We ran r2SCAN on PuRhGa [P6̄2m, no. 189] and found that its largest on-site spin moment (sphere-integrated) is 4.71 Bohr magnetons.
We ran r2SCAN+rVV10 with HSE06 band edges on interstitial H in Rb2AgAs3Se6 [P21/c] and found that its transition level (1−/1+) above Ev is 0.99 eV and its transition level (1−/1+) below Ec is 1.15 eV.
When NiZr₂S₄ [Cm, no. 8] is calculated with r2SCAN (remark: may be too low, without LO-TO splitting), the largest phonon frequency in the Brillouin zone is 403 cm-1.
We ran r2SCAN on HgPu₂O₂ [I4/mmm, no. 139] and found that its density of states at the Fermi energy including spin-orbit interaction is 0.70 per eV per atom.
We ran r2SCAN on CaHfN₂ [R3̄m, no. 166] (at T = 600 K) and found that its a-axis κph within one 100 nm crystallite is 6.2 W m⁻¹ K⁻¹, its κL along b in a single 100 nm grain is 6.2 W m⁻¹ K⁻¹ and its κL along c in a single 100 nm grain is 2.7 W m⁻¹ K⁻¹.
When Ti₄GaN₂ [Cmcm, no. 63] is calculated with r2SCAN, the average imaginary part of the interband relative permittivity (800–2500 nm) is 36.
We ran r2SCAN on Ta₁₂NbO₃₃ [C2, no. 5] and found that its Ta 5d PDOS at EF (states/eV/Ta atom) is 0.002, its Nb 4d PDOS at EF (states/eV/Nb atom) is 0.008 and its O 2p PDOS at EF (states/eV/O atom) is 0.23.
When P substituting for Te (3-fold site) in Sb4Te3 [R-3m] (1 in 12) is calculated with r2SCAN, the substitutional energy is 0.60 eV.
We ran r2SCAN+SOC on ordered Sn₀.₁₂₅Ge₀.₁₂₅Si₀.₇₅ [Cm, no. 8] and found that its atomic volume is 22.1 Å3/atom.
When MnPt2Al [Cmmm] is calculated with PET-OMat-S (machine-learned potential) (remark: not the ground state), the formation energy from the elements is -0.70 eV atom⁻¹.
When AmScSb [P4/nmm, no. 129] is calculated with r2SCAN+rVV10, the density of states at the Fermi energy including spin-orbit interaction is 0.79 per eV per atom.
When Ca2Ir3Ge5 [Ibam] is calculated with r2SCAN, the unscreened plasma frequency is 2.72 eV, the Fermi velocity vF (rms) is 3.95 ×10⁵ m/s, the ρ·λ is 27.9 ×10⁻¹⁶ Ω m², the plasma frequency along the direction where it is lowest is 2.59 eV, the plasma frequency along the direction where it is highest is 2.94 eV and the product of resistivity and electron mean free path along the most favourable axis is 24.3 ×10⁻¹⁶ Ω m².
When copper chromium disulfide [P6₃/mmc, no. 194] is calculated with PBEsol+SOC, the directionally averaged hole effective mass (harmonic mean) is 1.378 m_e, the largest local spin magnetic moment μ_spin is 2.827 Bohr magnetons and the largest absolute orbital contribution to an atom's magnetic moment is 0.014 Bohr magnetons. In the lab, CuCrS2 (R3m) shows an ordered moment of 2.37 μB (for Cr, by neutron diffraction).
When SrGeTeO₆(0001) on BaAl₂O₄(0001) is calculated with r2SCAN+rVV10, the work of separation per unit area is 1.40 J/m², the shortest distance across the interface is 1.90 Å and the interface dipole potential is -3.14 eV.
When AgInAs2O7 [C2/c] is calculated with r2SCAN, the formation energy relative to the convex hull is 0.0 meV/atom, the E_coh per atom is 4.15 eV atom⁻¹ and the mass density is 5.38 g/cm³.
When Rb3ThNp2S6 [C2/m] is calculated with r2SCAN+rVV10, the atomic volume is 28.3 Å3/atom.
When WMoSeS3 [P-6m2] is calculated with r2SCAN+rVV10 and r2SCAN, the main Raman peak position is 248 cm-1, the strongest Raman peak area as % of total spectral area is 29, the differential Raman cross section per unit volume of the strongest line is 1400 ×10⁻⁹ per cm per sr, the Raman scattering efficiency integrated over the whole spectrum is 4900 ×10⁻⁹ per cm per sr and the average electronic contribution to the dielectric constant is 11.53.
We ran r2SCAN on Zr₂IrPt₃Si₄ [P4̄m2, no. 115] and found that its average imaginary part of the interband relative permittivity (800–2500 nm) is 20.
When Ba₃Sr₃As₄P₂ [P6̄2m, no. 189] is calculated with r2SCAN+rVV10 (remark: without LO-TO splitting), the top zone-centre optical mode is 444 cm-1.
When CsKO₂Cl [Cm, no. 8] is calculated with SOGGA, the atomic volume is 26.5 Å3/atom.
When BaPt₂As [I4̄2d, no. 122] (ε_[110] = -1%, uniaxial) is calculated with r2SCAN, the lowest zone-center optical phonon frequency (negative if imaginary) is 18.08 cm-1.
We ran r2SCAN on Mg₈Ta₃NbN₁₂ [P1, no. 1] and found that its mass density is 6.61 g/cm³, its energy relative to competing phases is 3 meV/atom and its E_coh per atom is 5.53 eV atom⁻¹.
When HfVGa [Imma, no. 74] is calculated with r2SCAN, the Hf 5d electron count per atom (filled states) is 3.0, the band center ε_5d − EF of occupied Hf states is -1.85 eV, the V 3d electron count per atom (filled states) is 3.9, the band center ε_3d − EF of occupied V states is -1.49 eV, the Ga 4s electron count per atom (filled states) is 1.1 and the band center ε_4s − EF of occupied Ga states is -7.13 eV.
When boron triiodide [P6₃/m, no. 176] is calculated with rev-vdW-DF2, the atomic volume is 37.7 Å3/atom. When it is measured, the volume is 38.96 Å³/atom (diffraction).